Simulation summary

compound & symmetry & system & functional & remark & result & experimental value \\
\hline
NiCr2O4 & Ima2 & at 300 K & r2SCAN+U & - & lattice thermal conductivity (a) 14 W/(m K); lattice thermal conductivity (b) 12 W/(m K); lattice thermal conductivity (c) 19 W/(m K) & - \\
Y$_{4}$Al$_{2}$O$_{9}$ (yttrium aluminium monoclinic) & P2$_{1}$/c & at T = 300 K & r²SCAN & - & lattice thermal conductivity (a) 2.3 W/(m K); lattice thermal conductivity (b) 2.5 W/(m K); lattice thermal conductivity (c) 1.8 W/(m K) & - \\
SrPdPt2O6 & Cmmm & at 600 K & r²SCAN & - & lattice thermal conductivity (a) 16 W/(m K); lattice thermal conductivity (b) 14 W/(m K); lattice thermal conductivity (c) 22 W/(m K) & - \\
MoTe$_{2}$ (molybdenum(IV) telluride) & P-6m2 & at T = 300 K & r2SCAN+rVV10 & - & lattice thermal conductivity 18 W/(m K); isotopically pure lattice thermal conductivity 19 W/(m K); lattice thermal conductivity in 100 nm grains 8.6 W/(m K); lattice thermal diffusivity 12 mm²/s; isochoric heat capacity 1.50 MJ/(m³ K); heat capacity weighted anharmonic linewidth percent of frequency 0.41 & MoTe2 (P63/mmc): thermal conductivity 19 W/(m K) (single crystal, in the basal plane, 300 K, beam-offset TDTR) \\
cordierite (Al$_{4}$Mg$_{2}$O$_{18}$Si$_{5}$) & - & at T = 600 K & r²SCAN & - & lattice thermal conductivity (a) 3.1 W/(m K); lattice thermal conductivity (b) 3.6 W/(m K); lattice thermal conductivity (c) 4.5 W/(m K) & - \\
Ga4SnSb2Se & I-42m & at 600 K & r2SCAN+rVV10 & - & lattice thermal conductivity (a) 5.2 W/(m K); lattice thermal conductivity (b) 5.2 W/(m K); lattice thermal conductivity (c) 4.3 W/(m K) & - \\
orthorhombic BaTb$_2$NiO$_5$ & Immm, orthorhombic & temp. 300 K & r2SCAN+U & - & lattice thermal conductivity 3.3 W/(m K); isotopically pure lattice thermal conductivity 3.3 W/(m K); lattice thermal conductivity in 100 nm grains 2.7 W/(m K); lattice thermal diffusivity 1.3 mm²/s; isochoric heat capacity 2.52 MJ/(m³ K); heat capacity weighted anharmonic linewidth percent of frequency 4.5 & - \\
Ni$_{3}$Se$_{4}$Tl$_{2}$ & Fmmm & at T = 300 K & r²SCAN & - & lattice thermal conductivity (a) 0.85 W/(m K); lattice thermal conductivity (b) 0.85 W/(m K); lattice thermal conductivity (c) 0.17 W/(m K) & - \\
Mg4ZnO5 & C2/m & at 600 K & r²SCAN & - & lattice thermal conductivity (a) 7.5 W/(m K); lattice thermal conductivity (b) 9.9 W/(m K); lattice thermal conductivity (c) 6.8 W/(m K) & - \\
Cu2Ga2TeS3 & C2 & at 300 K & r²SCAN & - & lattice thermal conductivity (a) 8.4 W/(m K); lattice thermal conductivity (b) 6.9 W/(m K); lattice thermal conductivity (c) 8.1 W/(m K) & - \\
As$_{4}$Hf$_{2}$Ni$_{2}$Rh$_{2}$Ti & Pm & at T = 300 K & r²SCAN & metallic, and in good metals electrons carry most of the heat; the lattice part leaves out scattering by electrons, so may be too high & lattice thermal conductivity 4.0 W/(m K); isotopically pure lattice thermal conductivity 4.0 W/(m K); lattice thermal conductivity in 100 nm grains 2.5 W/(m K); lattice thermal diffusivity 1.6 mm²/s; isochoric heat capacity 2.42 MJ/(m³ K); heat capacity weighted anharmonic linewidth percent of frequency 1.4 & - \\
MnO$_{4}$Ru & I4$_{1}$md & at T = 300 K & r2SCAN+U & - & lattice thermal conductivity 29 W/(m K); isotopically pure lattice thermal conductivity 30 W/(m K); lattice thermal conductivity in 100 nm grains 16 W/(m K); lattice thermal diffusivity 9.7 mm²/s; isochoric heat capacity 3.00 MJ/(m³ K); heat capacity weighted anharmonic linewidth percent of frequency 0.74 & - \\
CuFe$_{5}$O$_{8}$ & F-43m & at T = 300 K & r2SCAN+U & - & lattice thermal conductivity 8.7 W/(m K); isotopically pure lattice thermal conductivity 8.7 W/(m K); lattice thermal conductivity in 100 nm grains 4.6 W/(m K); lattice thermal diffusivity 2.9 mm²/s; isochoric heat capacity 3.04 MJ/(m³ K); heat capacity weighted anharmonic linewidth percent of frequency 2.2 & - \\
CaNa$_{2}$O$_{9}$P$_{2}$V & Pnma & at T = 300 K & r2SCAN+U & - & lattice thermal conductivity (a) 2.3 W/(m K); lattice thermal conductivity (b) 2.9 W/(m K); lattice thermal conductivity (c) 2.1 W/(m K) & - \\
BaSnTe2 & P21/c & at 300 K & r2SCAN+rVV10 & - & lattice thermal conductivity (a) 1.0 W/(m K); lattice thermal conductivity (b) 0.58 W/(m K); lattice thermal conductivity (c) 1.3 W/(m K) & - \\
Ni$_{7}$PtSi$_{8}$ & P-1 & at T = 300 K & r²SCAN & metallic, and in good metals electrons carry most of the heat; the lattice part leaves out scattering by electrons, so may be too high & lattice thermal conductivity 4.9 W/(m K); isotopically pure lattice thermal conductivity 4.9 W/(m K); lattice thermal conductivity in 100 nm grains 3.1 W/(m K); lattice thermal diffusivity 1.7 mm²/s; isochoric heat capacity 2.94 MJ/(m³ K); heat capacity weighted anharmonic linewidth percent of frequency 1.2 & - \\
CsAlF4 & P-62m & at 300 K & r²SCAN & - & lattice thermal conductivity (a) 0.59 W/(m K); lattice thermal conductivity (b) 0.59 W/(m K); lattice thermal conductivity (c) 4.2 W/(m K) & - \\
Bi$_{2}$Te$_{3}$ (dibismuth tritelluride) & R3m & at T = 600 K & r2SCAN+rVV10 & - & lattice thermal conductivity (a) 1.1 W/(m K); lattice thermal conductivity (b) 1.1 W/(m K); lattice thermal conductivity (c) 0.38 W/(m K) & - \\
Eu$_{2}$FeH$_{6}$ & Fm-3m & at T = 300 K & r²SCAN & - & lattice thermal conductivity 13 W/(m K); isotopically pure lattice thermal conductivity 13 W/(m K); lattice thermal conductivity in 100 nm grains 6.3 W/(m K); lattice thermal diffusivity 7.0 mm²/s; isochoric heat capacity 1.83 MJ/(m³ K); heat capacity weighted anharmonic linewidth percent of frequency 2.3 & - \\
O$_{10}$P$_{2}$Pb$_{2}$U & P-1 & at T = 300 K & r²SCAN & - & lattice thermal conductivity 1.0 W/(m K); isotopically pure lattice thermal conductivity 1.0 W/(m K); lattice thermal conductivity in 100 nm grains 0.86 W/(m K); lattice thermal diffusivity 0.53 mm²/s; isochoric heat capacity 1.90 MJ/(m³ K); heat capacity weighted anharmonic linewidth percent of frequency 3.6 & - \\
KNb$_{3}$O$_{8}$ (potassium triniobate) & Cmcm & at T = 300 K & r²SCAN & - & lattice thermal conductivity 2.8 W/(m K); isotopically pure lattice thermal conductivity 2.8 W/(m K); lattice thermal conductivity in 100 nm grains 2.4 W/(m K); lattice thermal diffusivity 1.3 mm²/s; isochoric heat capacity 2.10 MJ/(m³ K); heat capacity weighted anharmonic linewidth percent of frequency 2.8 & - \\
CrMnO$_{6}$Sn & P4$_{2}$nm & at T = 300 K & r2SCAN+U & - & lattice thermal conductivity (a) 16 W/(m K); lattice thermal conductivity (b) 16 W/(m K); lattice thermal conductivity (c) 19 W/(m K) & - \\
La2NHTe & I-4m2 & at 300 K & r²SCAN & - & lattice thermal conductivity (a) 6.9 W/(m K); lattice thermal conductivity (b) 6.9 W/(m K); lattice thermal conductivity (c) 2.7 W/(m K) & - \\
S$_{3}$Sr$_{2}$Zn & Pnma & at T = 600 K & r²SCAN & - & lattice thermal conductivity 1.1 W/(m K); isotopically pure lattice thermal conductivity 1.1 W/(m K); lattice thermal conductivity in 100 nm grains 0.97 W/(m K); lattice thermal diffusivity 0.64 mm²/s; isochoric heat capacity 1.72 MJ/(m³ K); heat capacity weighted anharmonic linewidth percent of frequency 4.7 & - \\